PBE+D3 run on rock-salt CsF finished: εs = 9.7; vs observed: static permittivity = 7.27 (4.2 K)
DFT (r2SCAN) run on triclinic FeSi4P4 [P1], temperature: 300 K finished: heat-carrier mean free path (median) = 150 nm, thermal-conductivity-weighted median phonon group velocity = 4.6 km/s, median phonon lifetime (heat-carrying modes) = 32 ps
r2SCAN with HSE06 band edges run on monoclinic ordered CuAlTe0.5Se1.5 [C2], F-on-Te substitution (F(Te)), in the growth limit that most favours this defect finished: energy of formation for net charge +1 with the electron chemical potential at the VBM = 1.19 eV, energy of formation for net charge -1 with the electron chemical potential at the VBM = 4.28 eV
DFT (r2SCAN) run on tetragonal La2RhIr3As4 [P-4m2] finished: average Bader volume of La = 20.3 Å^3, average Bader volume of Rh = 18.2 Å^3, average Bader volume of Ir = 20.7 Å^3, average Bader volume of As = 16.6 Å^3
hybrid DFT (HSE06) run on monoclinic ordered In0.8Al0.2N [Cm] finished: calculated band-gap energy = 1.14 eV
DFT (r2SCAN) run on tetragonal Ba2CaGa2O6 [I4/mmm] finished: modulus of the calcium nuclear quadrupole coupling e²Qq/h = 1.33 MHz, highest Ca NQR frequency = 0.285 MHz, gallium electric field gradient (Vzz) = 1.93 ×10²¹ V/m², electric field gradient asymmetry η at the gallium nucleus = 0.00, modulus of the gallium nuclear quadrupole coupling e²Qq/h = 7.99 MHz, highest Ga NQR frequency = 4.00 MHz
DFT (r2SCAN) run on FeAuAl2 [P4/mmm] finished: worst-axis ρ0λ = 23.7 ×10⁻¹⁶ Ω m²
DFT (r2SCAN) run on orthorhombic Ag2Au [Cmcm] finished: reflectance trough wavelength = 420 nm, reflectance at the local minimum of the reflection spectrum = 37 %
DFT (r2SCAN) run on rhombohedral Sr3CaPtO6 [R-3c], temperature: 600 K finished: lattice thermal conductivity κL in the a direction = 2.5 W/m·K, κph ∥ b = 2.5 W/m·K, phonon thermal conductivity parallel to c = 3.5 W/m·K
PBE+D3 run on orthorhombic CaZn2 [Imma] finished: elastic stiffness coefficient c33 = 75.8 GPa, elastic stiffness coefficient c44 = 23.5 GPa, elastic stiffness coefficient c66 = 18.3 GPa
DFT (r2SCAN) run on Ni3RhSi4 [Pm], (111) surface, no spin finished: surface energy = 1.91 J/m2
DFT (r2SCAN) run on tetragonal MgZrPd2Sb2 [I-42d] finished: strongest infrared line wavenumber = 198 cm⁻¹, IR intensity of the most intense mode = 554 km/mol, total infrared absorption intensity = 1246 km/mol, wavenumber of the highest-lying longitudinal polar phonon = 228 cm⁻¹
hybrid DFT (HSE06) run on rhombohedral KScBi2O6 [R3], R3-ordered, unlike-pair fraction 38% finished: calculated band-gap energy = 2.14 eV
r2SCAN+rVV10 run on Fm-3m Ir(111)/P6_3/mmc Cr2AlC(0001) finished: interfacial work of separation = 6.77 J/m2, shortest interatomic distance across the interface = 2.62 Å, work function of Ir minus that of Cr2AlC = 0.81 eV
PBE0 run on baddeleyite (ZrO2), Al–Mg defect pair (Al(Zr)–Mg(Zr)) (remark: the host may rearrange around Al_Zr–Mg_Zr(0); the host may rearrange around Al_Zr–Mg_Zr(-1)) finished: (-/0) charge transition level above the VBM = 1.35 eV
r2SCAN+rVV10 run on trigonal UZr2Se6 [P-31m] finished: absolute value of the spin moment μS at the U site (SOC included) = 1.75 μB
r2SCAN shifted to the HSE06 gap run on monoclinic Pb(IO3)2 [P2_1/c] finished: refractive index along c* at a wavelength of 589 nm = 2.08, refractive index for 589 nm light polarised parallel to the a-axis = 2.19, real part of the refractive index for E ∥ b at 589 nm = 2.19
DFT (r2SCAN) run on orthorhombic Ca5ScZn6 [Cmmm] finished: Ca 3d projected DOS at the Fermi level (states/eV per Ca atom) = 0.58, Sc 3d projected DOS at the Fermi level (states/eV per Sc atom) = 1.09, Zn 3d projected DOS at the Fermi level (states/eV per Zn atom) = 0.006
DFT (r2SCAN) run on Cs3K2IrO6 [C2/m] finished: atomic volume = 19.5 Å^3/atom
DFT (r2SCAN) run on hexagonal Fe3Al2Ge [P6_3/mmc] finished: density of electronic states at εF = 0.33 per eV per atom
r2SCAN+rVV10 run on 66.7HfO2·33.3Sc2O3 glass (remark: a learned potential made the glass; this method failed its lab check; its conductivities tend to be low) finished: thermal conductivity (Allen-Feldman, 600 K) = 1.08 W/m·K
PET-OMAD-S (machine-learned potential) run on tetragonal SrAuCuSi2 [I-4m2] finished: lowest ω_opt(Γ) (< 0 if imaginary) = 69.84 cm⁻¹
r2SCAN+rVV10 run on HfPd4Au [F-43m] finished: atomic volume = 16.2 Å^3/atom
r2SCAN+rVV10 run on I4/mcm W5Si3(110)/Fddd Sc2Te3(001) finished: shortest interatomic distance across the interface = 2.76 Å, dipole-induced potential shift at the interface = 0.219 eV
DFT-PBEsol run on cubic ZnMgPtSb [F-43m] finished: formation energy = -0.20 eV/atom
r2SCAN+rVV10 shifted to the HSE06 gap run on C12H16Cl2N4O5 [P-1] finished: refractive index n at 39° from [100] (λ = 589 nm) = 1.53, principal index of refraction at λ = 589 nm with vibration direction 40° from c = 1.92, principal index of refraction at λ = 589 nm with vibration direction 50° from c = 2.01
r2SCAN+rVV10 run on P-3m1 La2O2Se(01-11)/I4/mmm Ba2SnO4(001) finished: interfacial work of separation = 0.83 J/m2, shortest interatomic distance across the interface = 2.64 Å, dipole-induced potential shift at the interface = 1.52 eV
DFT (r2SCAN) run on hexagonal VWPd6 [P-6m2] finished: imaginary part of the dielectric constant due to interband transitions at 0.5 eV = 96, imaginary part of the dielectric constant due to interband transitions at 0.75 eV = 43, imaginary part of the dielectric constant due to interband transitions at 1 eV = 36, imaginary part of the dielectric constant due to interband transitions at 1.25 eV = 39, imaginary part of the dielectric constant due to interband transitions at 1.5 eV = 43, imaginary part of the dielectric constant due to interband transitions at 2 eV = 32
r2SCAN shifted to the HSE06 gap run on Cs2ZrMo3O12 [C2/c] finished: absorption threshold for vertical transitions at α = 1 μm⁻¹ = 5.22 eV, calculated energy difference ΔE (absorption onset minus band gap) = 0.09 eV, absorption threshold for vertical transitions at α = 10 μm⁻¹ = 5.38 eV, α_direct at λ = 589 nm = 0.00 per μm, maximum theoretical PV efficiency for a 0.5-micrometer-thick absorber (direct absorption only) = 0.0 %
DFT (r2SCAN) run on calciotantite (CaTa4O11) finished: cohesive energy = 7.29 eV/atom
hybrid DFT (HSE06) run on monoclinic HfO2 [P21/c], C on O's site next to Sr on Hf's site (remark: C_O–Sr_Hf(+4) may not be converged; shallow levels aren't counted) finished: most positive stable net charge = 4 e
r2SCAN+rVV10 run on In3AsSe3 [Pmn21] finished: shear modulus μ = 15 GPa, Young's modulus of elasticity = 40 GPa